First-principles data

At the PBEsol level, CaAl2Si2-type BaCd2As2 (P-3m1, trigonal) (under 2 GPa) (remark: doubtful: two programs disagree under PBEsol) shows a c-axis κ_lat at 300 K of 3.328 W m-1 K-1. As measured, BaCd2As2 (P-3m1) at ambient pressure has a thermal conductivity of 2.83 W/(m K) (polycrystal, 295 K, laser flash).
According to r2SCAN, trigonal ordered Cd0.5Zn0.5S0.75Se0.25 (P3m1, trigonal) (remark: doubtful) has a c-axis κ_lat at 300 K of 3.400 W m-1 K-1.